Simulation summary

## Ca3(BO3)2 (R-3c)
r2SCAN, quasi-harmonic to first order, at constant pressure, with the electrons' part, if any results
heat capacity at constant pressure at room temperature (r2SCAN): 190 J/(mol K)
experiment: heat capacity 187.8 J/(mol K) (298 K)

## Ni20 P13 Zr6 (P-6, no. 174)
r2SCAN, quasi-harmonic to first order, at constant pressure, with the electrons' part, if any results
heat capacity at constant pressure at room temperature (r2SCAN): 893 J/(mol K)

## Hf2ZrSi2 (P4/mbm)
r2SCAN, quasi-harmonic to first order, at constant pressure, with the electrons' part, if any results
heat capacity at constant pressure at room temperature (r2SCAN): 116.0 J/(mol K)

## 9R-BaMnO3 (R-3m, no. 166)
r2SCAN, quasi-harmonic to first order, at constant pressure, with the electrons' part, if any results
heat capacity at constant pressure at room temperature (r2SCAN): 99.5 J/(mol K)

## Li3 Sn4 Zn2 (P6_3/mmc, no. 194)
r2SCAN, quasi-harmonic to first order, at constant pressure, with the electrons' part, if any results
heat capacity at constant pressure at room temperature (r2SCAN): 218.7 J/(mol K)

## Ga1 Hg1 Sb1 Te1 (R3m, no. 160)
r2SCAN+rVV10, quasi-harmonic to first order, at constant pressure, with the electrons' part, if any results
heat capacity at constant pressure at room temperature (r2SCAN): 96.8 J/(mol K)

## Cu1 La5 Ni4 O20 Sr5 (P1, no. 1)
r2SCAN, quasi-harmonic to first order, at constant pressure, with the electrons' part, if any results
heat capacity at constant pressure at room temperature (r2SCAN): 756 J/(mol K)

## O2 Zr1 (P4_2/nmc, no. 137)
r2SCAN, quasi-harmonic to first order, at constant pressure, with the electrons' part, if any results
heat capacity at constant pressure at room temperature (r2SCAN): 57.9 J/(mol K)
experiment: heat capacity 51.6 J/(mol K) (tetragonal, ceramic, 298 K)

## α-PbO2-type SnO2 (Pbcn)
r2SCAN, quasi-harmonic to first order, at constant pressure, with the electrons' part, if any results
heat capacity at constant pressure at room temperature (r2SCAN): 55.5 J/(mol K)
experiment: SnO2 (cassiterite, P42/mnm): heat capacity 52.59 J/(mol K) (298 K)

## B4 Ir6 La1 (P6/mmm, no. 191)
r2SCAN, quasi-harmonic to first order, at constant pressure, with the electrons' part, if any results
heat capacity at constant pressure at room temperature (r2SCAN): 231 J/(mol K)

## Al1 As1
r2SCAN, quasi-harmonic to first order, at constant pressure, with the electrons' part, if any results
heat capacity at constant pressure at room temperature (r2SCAN): 44.0 J/(mol K)
experiment: heat capacity 46.8 J/(mol K) (300 K, listed as cv)

## P2 Rh5 Sr1 (Immm, no. 71)
r2SCAN, quasi-harmonic to first order, at constant pressure, with the electrons' part, if any results
heat capacity at constant pressure at room temperature (r2SCAN): 190.4 J/(mol K)

## Ga2 S2 Te1 (I4_1md, no. 109)
r2SCAN, quasi-harmonic to first order, at constant pressure, with the electrons' part, if any results
heat capacity at constant pressure at room temperature (r2SCAN): 114.5 J/(mol K)

## Hf2AsTe2 (R-3m)
r2SCAN+rVV10, quasi-harmonic to first order, at constant pressure, with the electrons' part, if any results
heat capacity at constant pressure at room temperature (r2SCAN): 122.0 J/(mol K)

## F1 Lu1 O3 Zr1 (P2_1, no. 4)
r2SCAN, quasi-harmonic to first order, at constant pressure, with the electrons' part, if any results
heat capacity at constant pressure at room temperature (r2SCAN): 120.0 J/(mol K)

## boron subarsenide (B6As)
r2SCAN, quasi-harmonic to first order, at constant pressure, with the electrons' part, if any results
heat capacity at constant pressure at room temperature (r2SCAN): 86.8 J/(mol K)

## Li4AgF5 (R-3m)
r2SCAN, quasi-harmonic to first order, at constant pressure, with the electrons' part, if any results
heat capacity at constant pressure at room temperature (r2SCAN): 226 J/(mol K)

## Al2 Mg1 S4 (Imma, no. 74)
r2SCAN, quasi-harmonic to first order, at constant pressure, with the electrons' part, if any results
heat capacity at constant pressure at room temperature (r2SCAN): 148.4 J/(mol K)

## B2 NiAl (Pm-3m, no. 221)
r2SCAN, quasi-harmonic to first order, at constant pressure, with the electrons' part, if any results
heat capacity at constant pressure at room temperature (r2SCAN): 45.8 J/(mol K)
experiment: heat capacity 45.9 J/(mol K) (300 K)

## fcc Sm
r2SCAN, quasi-harmonic to first order, at constant pressure, with the electrons' part, if any results
heat capacity at constant pressure at room temperature (r2SCAN): 25.7 J/(mol K)
experiment: Sm (trigonal, R-3m): heat capacity 29.54 J/(mol K)

## BeAlB3O7 (P-43m)
r2SCAN, quasi-harmonic to first order, at constant pressure, with the electrons' part, if any results
heat capacity at constant pressure at room temperature (r2SCAN): 145 J/(mol K)

## Zr5Sb3O (P63/mcm)
r2SCAN, quasi-harmonic to first order, at constant pressure, with the electrons' part, if any results
heat capacity at constant pressure at room temperature (r2SCAN): 219.6 J/(mol K)

## C4 Nb3 Zr1 (R-3m, no. 166)
r2SCAN+rVV10, quasi-harmonic to first order, at constant pressure, with the electrons' part, if any results
heat capacity at constant pressure at room temperature (r2SCAN): 152.0 J/(mol K)

## Pd16 Se7 (I-43m, no. 217)
r2SCAN, quasi-harmonic to first order, at constant pressure, with the electrons' part, if any results
heat capacity at constant pressure at room temperature (r2SCAN): 570 J/(mol K)